Simulation summary

Compound & Symmetry & System & Method & Computed band-gap energy [eV] & experimental value \\
\hline
AgHgNiF$_{6}$ & C2/c & - & HSE06 & 2.25 & - \\
YScO$_{3}$ (yttrium scandate) & R$\bar{3}$ & - & r2SCAN & 5.01 & YScO3 (amorphous): band gap = 6.0 eV (film) \\
PdSe$_{2}$ (palladium diselenide) & Pnnm & - & HSE12 & 0.00 & PdSe2 (layered pentagonal, Pbca): band gap = 0.5 eV (optical transmission and reflection) \\
LaBi$_{2}$O$_{4}$Br & P4/mmm & [100] axis strained uniaxially by -0.8% & DD-r²SCANH & 2.61 & - \\